1. CaUO4 (space group R-3m): hybrid DFT (HSE06) electronic permittivity 4.89, refractive index 2.21, birefringence 0.167, reflectance below the gap 0.142, electronic polarisability 10.3 Å³ per formula unit
2. Cu3SiS4 (space group I-42m): DFT (r2SCAN) phonon-limited resistivity at 300 K along the best direction 58.80 μΩ cm
3. melt-quenched amorphous Ti28W28Co27N17: DFT (r2SCAN) (remark: a learned potential made the glass) density 10.7 g/cm³
4. chromium orthoniobate (CrNbO4) (space group P2/c): r2SCAN+U calculated least direct gap 2.42 eV [lab value: CrNbO4 (alloy, P42/mnm): band gap = 2.39 eV (UV-vis diffuse reflectance)]
5. AlCrV (space group P3m1): DFT (r2SCAN) Neel temperature 1520 K, mean field temperature 2330 K, Curie Weiss temperature -3470 K, magnon bandwidth 682 meV, fastest magnon speed 190 km/s
6. magnesia (MgO) (space group R-3m), calculated at 600 K: DFT (r2SCAN) cubic forces at classical thermal displacements percent of harmonic 19, four phonon percent of heat carrying phonons scattering 19, tunnelling percent of conductivity 15
7. BaB2Se4 (space group I4/m): DFT (r2SCAN) volume 24.1 Å³ per atom
8. Mg5B3O9F (space group Pnma), F self-interstitial (F_i), Δμ at the growth limit of lowest defect ΔH_f: r2SCAN with HSE06 band edges formation energy with Fermi level at valence band top (charge +1) 3.16 eV, formation energy with Fermi level at valence band top (charge 0) 3.50 eV, formation energy with Fermi level at valence band top (charge -1) 5.50 eV
9. Sc4GeTe2S (space group P2/m): DFT (r2SCAN) colour CIELAB (L*) 67, colour CIELAB (a*) 2, colour CIELAB (b*) 5, colour CIELAB (C*) 5
10. ZrCrO4 (space group P2/c): r2SCAN+U mean electron mass 3.40 electron masses
11. CuZr3Mg2 (space group P4/mmm): MACE-MPA-0 (machine-learned potential) energy of formation 0.02 eV per atom
12. Sr2IrCuGa4 (space group Amm2): DFT (r2SCAN) volume 21.1 Å³ per atom
13. PtCuSr2O6 (space group I4/m): DFT (r2SCAN) calculated band gap with spin-orbit coupling 0.00 eV
14. ScHf3C4 (space group P2/c): DFT (r2SCAN) mean Bader basin volume (Sc) 9.1 Å³, mean Bader basin volume (Hf) 11.2 Å³, mean Bader basin volume (C) 14.4 Å³
15. Zn2GaMg (space group Pmma), +2% uniaxial strain along [001]: DFT (r2SCAN) lattice constant a 4.027 Å, lattice constant b 4.010 Å, lattice constant c 8.233 Å, density 5.616 g/cm³, mean distance to the nearest neighbour 2.745 Å, shortest distance from Mg to its first shell of neighbours 2.844 Å
16. SnBi2CaO6 (space group R3): DFT (r2SCAN) largest Pockels coefficient 21.4 pm/V, largest n3r 242 pm/V, largest n3r over the permittivity along the field 7.82 pm/V
17. Cr3WB2 (space group Fmm2): DFT (r2SCAN) states at Fermi level with spin-orbit coupling 0.73 per eV per atom, cohesive energy with spin-orbit coupling 5.26 eV/atom
18. Ga3Te2 (space group P3m1): r2SCAN+rVV10 volume 28.7 Å³ per atom
19. Zn2Rh4MgGe (space group P4/mmm): DFT (r2SCAN) bulk modulus 183 GPa
20. ordered Nb3In0.5Ga0.5 (space group R-3): DFT (r2SCAN) interband ε2 (3 eV) 22, interband ε2 (5 eV) 9.5
21. Al4Au3Rh3Fe2 (space group I4/mmm): BEEF-vdW (remark: doubtful: it includes the strain energy of another functional's geometry) energy of formation -0.36 eV per atom
22. melt-quenched amorphous Ge23In10Te67: r2SCAN+rVV10 (remark: a learned potential made the glass) density 5.538 g/cm³, Young's modulus 23.809 GPa, mean coordination 2.837, mean bond length 2.757 Å, formation energy -0.031 eV/atom
23. Bi2Ag2Na3Rb (space group Pm): r2SCAN+rVV10 shifted to the HSE06 gap calculated onset above band gap 0.37 eV, onset of direct absorption at 10 per μm 1.49 eV, direct absorption at 589 nm 44 per μm, efficiency of an ideal solar cell 0.5 μm thick by direct absorption 16.4 %
24. Cm5PS4 (space group R-3m): DFT (r2SCAN) formation energy with spin-orbit coupling -2.048 eV/atom, states at Fermi level with spin-orbit coupling 0.46 per eV per atom
25. Np2AsH2Se (space group P-3m1): DFT (r2SCAN) mean Bader basin volume (Np) 19.6 Å³, mean Bader basin volume (As) 25.8 Å³, mean Bader basin volume (H) 6.7 Å³, mean Bader basin volume (Se) 26.0 Å³
26. AlFeF5 (space group Immm): r2SCAN+U density 3.57 g/cm³
27. AuLa4GeN (space group Cmcm): DFT (r2SCAN) interband ε2 (3 eV) 10, interband ε2 (5 eV) 6.5
28. Sr2AgAu6Zn (space group C2/m): DFT (r2SCAN) colour CIELAB (L*) 83, colour CIELAB (a*) -4, colour CIELAB (b*) 6, colour CIELAB (C*) 7
29. dizinc titanate (Zn2TiO4) (space group Imma), holes: HSE06+SOC Seebeck coefficient at 600 K (doping 1e+18 per cm³) 660 μV/K, Seebeck coefficient at 600 K (doping 1e+19 per cm³) 463 μV/K, Seebeck coefficient at 600 K (doping 1e+20 per cm³) 270 μV/K, Seebeck coefficient at 600 K (doping 1e+21 per cm³) 122 μV/K
30. Fm-3m RbF(100) on Fm-3m BaS(100): r2SCAN+rVV10 with HSE06 band edges valence offset (film less substrate) -4.01 eV, conduction offset (film less substrate) 0.668 eV
31. Rh2NiSe2 (space group Ibam): DFT (r2SCAN) unscreened plasma energy of free electrons 2.54 eV, least unscreened plasma energy over polarisations 2.02 eV, lowest plasmon 21.18 eV, plasmonic quality −ε1/ε2 at 633 nm 0.12, sunlight absorbed by an opaque piece 39 %, daylight through a 10 nm film 18 %
32. SnNi3O5 (space group C2): r2SCAN+U+rVV10 net moment 0.00 μB per atom